First-principles data

compound; symmetry; system; functional; remark; result; expt.
film of hexagonal Hf (10-10) on cubic BN (100), lattice match 2; -; -; r²SCAN+rVV10; this method failed a lab check: work of separation; work of separation 4.65 J/m²; -
monoclinic ferrous metasilicate; P21/c, monoclinic; -; r²SCAN+U; -; "Neel temperature 23 K; mean field temperature 50 K; Curie Weiss temperature 34 K; magnon bandwidth 12 meV; fastest magnon speed 0.52 km/s; slowest magnon speed 0.41 km/s"; "FeSiO3 (orthoferrosilite, orthorhombic pyroxene, Pbca): Curie-Weiss temperature = 30 K; FeSiO3 (orthopyroxene, Pbca): Néel temperature = 37 K (Mössbauer spectroscopy)"
trigonal Bi4GeTe7; P-3m1, trigonal; geometry from r2SCAN plus rVV10 nonlocal correlation; r²SCAN0; -; calculated least direct gap 1.61 eV; band gap = 0.21 eV (powder, temperature dependence of resistivity in the intrinsic region)
orthorhombic barium zinc fluoride; Cmc21, orthorhombic; -; r²SCAN+rVV10, harmonic; -; "lowest optical phonon at Γ (negative if imaginary) by r2SCAN 58 cm⁻¹; highest phonon at Γ without the LO shift by r2SCAN 499 cm⁻¹; lowest phonon among the waves that double the cell (negative if imaginary) by r2SCAN 29 cm⁻¹; most imaginary phonon (negative, or 0 if there is none) by r2SCAN 0 cm⁻¹; top of the phonon spectrum by r2SCAN 514 cm⁻¹; mean phonon frequency by r2SCAN 221 cm⁻¹"; -
cubic ZnRhZrMg; F-43m, cubic; -; r²SCAN; -; "elastic constant (C11) 161 GPa; elastic constant (C12) 104 GPa; elastic constant (C44) 60.2 GPa"; -
tetragonal zinc(II) selenide; P42/mnm, tetragonal; -; GLLB-SC; -; mean electron effective mass 0.13 electron masses; ZnSe (zincblende, F-43m): electron mass = 0.145 m_e (300 K)
rhombohedral Al3O7P; R3m, rhombohedral; T = 600 K; r²SCAN; -; "median free path (heat carriers) 17 nm; median speed (heat carriers) 4.6 km/s; median lifetime (heat carriers) 3.1 ps"; -
monoclinic C5H9NO2PbS; P21, monoclinic; -; r²SCAN+rVV10; -; "bulk over shear modulus 1.99; longitudinal sound speed 3.29 km/s; transverse sound speed 1.80 km/s; mean sound speed 2.01 km/s; Debye temperature 281 K; minimum lattice thermal conductivity 0.84 W/(m K)"; -
orthorhombic Ga6Fe6Lu; Immm, orthorhombic; -; r²SCAN; -; "largest atomic moment 2.43 μB; magnetisation 0.83 T; size of the spin polarisation at Fermi level 52 %; lead of parallel spins over the best other order 7 meV per magnetic atom"; -
tetragonal Fe2SmC2; I4/mmm, tetragonal; -; AM05+U; -; volume 11 Å³ per atom; -
CsAgCu2Se2; C2/m; -; r²SCAN+rVV10; -; "electron mass (along b) 0.37 m_e; electron mass (at 4° from a) 0.50 m_e; electron mass (at 4° from the normal to the ab plane) 3.3 m_e"; -
monoclinic strontium gallate; P21, monoclinic; -; r²SCAN; -; elastic constant (C46) 0.7 GPa; -